First-principles data

Compound & Symmetry & Case & Functional & Result & experiment \\
\hline
BeTe & P4$_{2}$/mnm, no. 136 & ε_[110] = +2%, uniaxial & r²SCAN+D4 & frequency of the lowest Γ-point optical mode (negative values denote imaginary frequencies) 24.54 cm-1; average high-frequency dielectric constant 6.545; n$_{avg}$ (long-wavelength limit, mean over directions) 2.558 & unstrained BeTe (F-43m): electronic permittivity 6.9, refractive index 2.65 (at 589 nm) \\
Sn$_{4}$NiCu & R$\bar{3}$m, no. 166 & - & DFT (r2SCAN) & frequency of the lowest Γ-point optical mode (negative values denote imaginary frequencies) 67.63 cm-1 & - \\